Simulation summary

| Compound | Symmetry | System | Theory | Remark | Result | observed |
|---|---|---|---|---|---|---|
| Mn2KAsS | Cmmm | - | r²SCAN | - | volume per atom 23.0 Å³/atom | - |
| SrBaF4 | P-6 | - | r²SCAN | - | enthalpy of formation -4.18 eV/atom | - |
| defect chalcopyrite Ga2ZnTe4 | - | - | r²SCAN+rVV10 | - | calculated density 5.64 g/cm^3; energy above the convex hull of competing phases -17 meV/atom; cohesive energy Ec 2.98 eV/atom | density = 5.67 g/cm³ (defect chalcopyrite, structure uncertain) |
| RhTcGeAs | P21/m | - | PET-MAD, harmonic, on a structure that the potential relaxed and DFT didn't | - | wavenumber of the lowest-lying q = 0 optical phonon computed with an ML potential (negative for an unstable mode) 99 cm-1; highest Γ-point phonon frequency without LO-TO splitting (machine-learning potential) 285 cm-1; lowest phonon frequency at cell-doubling wavevectors from a machine-learning potential (negative if imaginary) 66 cm-1; frequency of the most unstable phonon mode with a machine-learned interatomic potential (negative, or 0 if all modes are stable) 0 cm-1; maximum phonon frequency (machine-learning potential) 290 cm-1; mean phonon frequency ⟨ω⟩ (MLIP) 176 cm-1 | - |
| rosiaite (PbSb2O6) | - | at 6 GPa | PET-OMat-S (machine-learned potential) | - | volume per atom 14.3 Å³/atom | PbSb2O6 (P-31m) at ambient pressure: volume = 14.49 Å³/atom (diffraction) |
| AlCuTl2Cl6 | R3 | - | r²SCAN+rVV10 | - | calculated density 4.98 g/cm^3; cohesive energy Ec 3.41 eV/atom | - |
| K2NaTlAs2 | Ibam | - | HSEsol | - | enthalpy of formation -0.44 eV/atom | - |
| ReUB4 | Cmmm | - | r²SCAN | - | calculated density 12.55 g/cm^3; energy above the convex hull of competing phases -14 meV/atom; DOS at the Fermi level 0.33 per eV per atom | - |
| InAlSc2N4 | I-4m2 | 1 + 1 superlattice | mBJ | - | hole effective mass (harmonic mean over directions) 0.729 mₑ | - |
| CoRbFr2F6 | Fm-3m | - | r²SCAN+U | the magnetic order is undecided | spontaneous magnetization 0.23 T | - |
| monoclinic double perovskite HoSr2SbO6 | - | temperature: 300, mass of: Ho, mass: 45.0 | Boltzmann equation in r²SCAN, with Ho's mass set to 45 | - | relative coherence contribution to the lattice thermal conductivity at 300 K (BTE, r2SCAN, one element's mass changed) 12 %; relative weight of four-phonon processes in the scattering of heat-conducting phonons at 300 K after changing the mass of one atomic species (r2SCAN Boltzmann transport) 9 %; phonon MFP at 50% κL accumulation at 300 K from the r2SCAN BTE with the atomic mass of one element modified 37.1 nm | - |
| Pb3BaCl8 | Pm-3m | - | r²SCAN+rVV10 | - | maximum phonon frequency ω_max at the Gamma point (no NAC) 212 cm-1; dominant Raman peak position (120–400 cm⁻¹ window) 182 cm-1; scattering efficiency S of the strongest band at Raman shifts from 120 to 400 cm⁻¹ 576.6 10⁻⁹ per cm and steradian; combined scattering efficiency of all Raman peaks from 120 to 400 cm⁻¹ (longitudinal optical phonons omitted) 586.7 10⁻⁹ per cm and steradian; fraction of the full spectrum's integrated Raman intensity due to the strongest line from 120 to 400 cm⁻¹ 84 % | - |
| KHP2O6 | R32 | - | PBEsol | - | average electron effective mass 0.19 mₑ | - |
| rock-salt YN | Fm-3m | - | PBEsol | without LO-TO splitting | highest phonon wavenumber at q = 0 (without LO–TO splitting) 190 cm-1 | - |
| InCsI2 | Fm-3m | - | r²SCAN+rVV10 | - | volume per atom 41.3 Å³/atom | - |
| Mg3S2Se | I-4m2 | - | PET-MAD-S 1.6 (machine-learned potential) | - | volume per atom 23.9 Å³/atom | - |
| BiBaK | P63/mmc | - | PBE | - | volume per atom 41.7 Å³/atom | - |
| KVS2O8 | R-3 | - | HSE06 | - | calculated smallest valence-to-conduction band separation at the same k-point 3.49 eV | - |
| AsAlNP | Pmm2 | - | PET-MAD-S 1.6 (machine-learned potential) | - | frequency of the lowest Γ-point optical mode (negative values denote imaginary frequencies) -379.9 cm-1 | - |
| cubic CsGeBr3 | Pm-3m | on the lattice of CsCdBr3 | PBE+D3(BJ)+SOC | - | calculated minimum direct band gap 0.284 eV | - |
| perovskite CdCsF3 | - | +2% biaxial strain in the (001) plane | r²SCAN | - | calculated density 5.410 g/cm^3; mean nearest-neighbor separation 2.438 Å; shortest F–neighbor distance in the first coordination shell 2.215 Å; maximum first-shell F–neighbour separation r_max 2.289 Å; out-of-plane strain normal to (001) -1.299 % | unstrained CdCsF3 (perovskite (cubic), Pm-3m): density = 5.639 g/cm³ (298 K, X-ray) |
| AlTh2 | I4/mcm | - | isotropic Eliashberg theory in PBEsol | - | isotropic Eliashberg Tc 1.2 K | superconducting temperature = 0.1 K (C16 (Al2Cu type)) |
| NaOH·2H2O | Cm | - | r²SCAN+rVV10 | - | calculated density 1.79 g/cm^3; energy above the convex hull of competing phases 11 meV/atom; cohesive energy Ec 3.59 eV/atom | - |
| CuNiFeGe | Pmmm | - | r²SCAN | - | volume per atom 11.9 Å³/atom | - |
| Nb2AlC MAX phase | P63/mmc | +3.6% uniaxial strain along [0001], other dimensions held | PBEsol | - | calculated energy gap 0.00 eV | unstrained Nb2AlC (MAX phase, P63/mmc): band gap = 0 eV (a metal, no gap) |
| AlScN2 | P4/mmm | -1.5% uniaxial strain along [110], other dimensions held | LDA | - | average electron effective mass 0.18 mₑ | - |
| (100)-oriented In8Pt3 surface | Pm-3m | - | r²SCAN+rVV10 | - | E_surf 1.07 J/m^2 | - |
| LiMgF3 | R-3 | - | PBEsol | - | total magnetic moment per atom 0.00 μB per atom | - |
| Si4C3Ge | R3m | - | r²SCAN+rVV10 | doubtful: it includes the strain energy of another functional's geometry | enthalpy of formation 0.02 eV/atom | - |
| HgRbCsCl4 | Ama2 | - | r²SCAN | - | total magnetic moment per atom 0.00 μB per atom | - |
| In3AsSe2Br2 | Imm2 | - | HSE06 | - | calculated smallest valence-to-conduction band separation at the same k-point 1.97 eV | - |
| AgAlS2 | P3m1 | - | PBEsol | - | second-order elastic constant C33 197.0 GPa; second-order elastic constant C44 24.09 GPa; νH 0.322; aggregate compressional wave velocity VP 5.415 km s⁻¹; transverse sound velocity vt of the polycrystalline aggregate 2.775 km s⁻¹; Debye temperature derived from elastic moduli 353.9 K | - |